Simulation summary

compound	space group	case	theory	remark	result	lab value
2H-WSe2	-	molybdenum at an interstitial site, optimal growth conditions for forming the defect	r2SCAN+rVV10 with HSE06 band edges	further charges may be stable	formation energy with the Fermi level at midgap 5.51 eV	-
Sr3Cr2O8	C2	-	r2SCAN+U	-	shear modulus 37.7 GPa; Young's modulus (Y) 99.2 GPa; Poisson coefficient 0.31; mass per unit volume 4.57 g cm⁻³; bulk modulus under hydrostatic loading 86.2 GPa; universal anisotropy index (5G_V/GR + KV/KR − 6) 0.37	-
YPtIn5	P4/mmm	-	r2SCAN	-	free-carrier plasma frequency 5.50 eV; root-mean-square Fermi velocity 8.61 ×10⁵ m/s; λ × ρ0 14.6 ×10⁻¹⁶ Ω m²; minimum plasma frequency 4.13 eV; highest plasma frequency ωp in any direction 6.07 eV; ρλ product along the best axis 12.2 ×10⁻¹⁶ Ω m²	-
PSeS3	P21/c	-	r2SCAN+rVV10	-	stiffness coefficient c11 17.7 GPa; stiffness coefficient c12 10.1 GPa; stiffness coefficient c13 10.3 GPa; stiffness coefficient c22 23.9 GPa; stiffness coefficient c23 13.3 GPa; stiffness coefficient c33 23.4 GPa	-
Sr2AtO6H	P1	-	r2SCAN	-	electron occupation of the 6p subshell per astatine atom 1.6; centroid of the occupied At 6p PDOS (E_VBM = 0) -4.82 eV; electron occupation of the 2p subshell per oxygen atom 5.0; centroid of the occupied O 2p PDOS (E_VBM = 0) -1.62 eV; electron occupation of the 1s subshell per hydrogen atom 0.3; centroid of the occupied H 1s PDOS (E_VBM = 0) -5.80 eV	-
B in place of Ge or Si at the interface of SiO2 on Si0.5Ge0.5(001)	-	1.62×10¹⁴ per cm²	HSE06	energies inside the insulator are largely the cost of charging the slab; an idealized interface; this method failed its lab check	site energy when replacing silicon in the interior of Si0.5Ge0.5, with the main interface site taken as zero 0.23 eV; relative energy (Si site in the 2nd atomic layer of Si0.5Ge0.5 vs. main interface site) 0.05 eV; relative energy (Ge site in the 2nd atomic layer of Si0.5Ge0.5 vs. main interface site) 0.00 eV	-
RbErS2	R-3m	-	r2SCAN+rVV10	-	volume per atom 26.3 Å³/atom	volume 26.67 Å³/atom (293 K, diffraction)
CsHgAlSe3(1 1 1) surface	C2/c	-	r2SCAN	-	γ_surf 0.14 J/m^2	-
C10H2I2O2S2	P21/c	pressurized to 3 GPa	r2SCAN+D3(BJ)	without LO-TO splitting	top zone-centre optical mode 3221 cm-1	-
CuPt2S4	P2/m	n-type conduction	r2SCAN + spin-orbit coupling	The undoped crystal's own electrons and holes change the coefficient by 10 μV/K or more up to 10¹⁹ per cm³ at 600 K and up to 10²⁰ at 900 K, and the second set's often at heavier doping and lower temperature too. Those values hang on the gap, and on giving electrons and holes the same relaxation time. r2SCAN usually makes a gap too narrow. HSE06 gives these bands a gap of 0.98 eV	thermopower S with 1e+18 carriers/cm³ at 900 K -100 μV/K; thermopower S with 1e+19 carriers/cm³ at 900 K -168 μV/K; thermopower S with 1e+20 carriers/cm³ at 900 K -277 μV/K; thermopower S with 1e+21 carriers/cm³ at 900 K -137 μV/K	-
RaGa2GeS6	P1	-	r2SCAN	-	electron effective mass me* at 22° to [111] 0.87 m_0; electron effective mass me* at 6° to [11−1] 2.0 m_0; electron effective mass me* at 10° to [1−10] 2.7 m_0	-
Al5C3N	P63mc	uniaxial strain ∥ [11-20]: +0.5%	PBEsol	-	strain energy per atom 0.250 meV per atom; uniaxial stress (tension positive) 1.409 GPa	-